{"formula": "MnS (α, cubic, Fm-3m, 8 atoms per cell)", "source": "lab-measured", "cell volume V [Å³]": 143.1}
{"formula": "DyNi9In2 (YNi9In2 type, P4/mbm, Z = 2)", "source": "lab-measured", "cell volume V [Å³]": 323.8}
{"formula": "SrSnO3 (Pnma, 20 atoms per cell, powder XRD)", "source": "lab-measured", "cell volume V [Å³]": 262.5}
{"formula": "C11H6S2 (P-1, Z = 4, 93 K, diffraction)", "source": "lab-measured", "cell volume V [Å³]": 830.3}